Computed values

At the GGA-PBE level, La2O2Se (Amm2) shows a volume of 22 Å³/atom. When La2O2Se (P-3m1) is measured, the volume is 20.44 Å³/atom (diffraction). According to r²SCAN+rVV10, trigonal Hf2In3CCl2 (P-3m1) has a volume of 22 Å³/atom. At the r²SCAN level, trigonal rubidium platinum fluoride (Rb2PtF6) (P-3m1) shows a volume of 16 Å³/atom. According to GFN1-xTB (tight binding), trigonal MoSeS (P-3m1) (remark: doubtful: it relaxed to a cell whose proportions differ from the given one's by over 8%) has a volume of 19 Å³/atom.